Compound	Space group	Functional	Theoretical bandgap [eV]	lab value
rutile GeO₂	P4₂/mnm	GW (G₀W₀@r2SCAN)	4.30	band gap 4.6 eV (rutile, single crystal, spectroscopic ellipsometry)